Formula; Symmetry; Method; Volume per atom [A^3/atom]; experiment
PmTb2HoN4; P2/m; r2SCAN; 15.2; -
hexagonal BaPdO3; P63/mmc; SevenNet-0 (machine-learned potential); 15.4; -
tetragonal TaWRu6; P4/mmm; HSE06; 14.1; -
monoclinic MgGeO3; C2/m; PBEsol; 10.9; MgGeO3 (C2/c): volume = 10.88 Å³/atom (293 K, diffraction)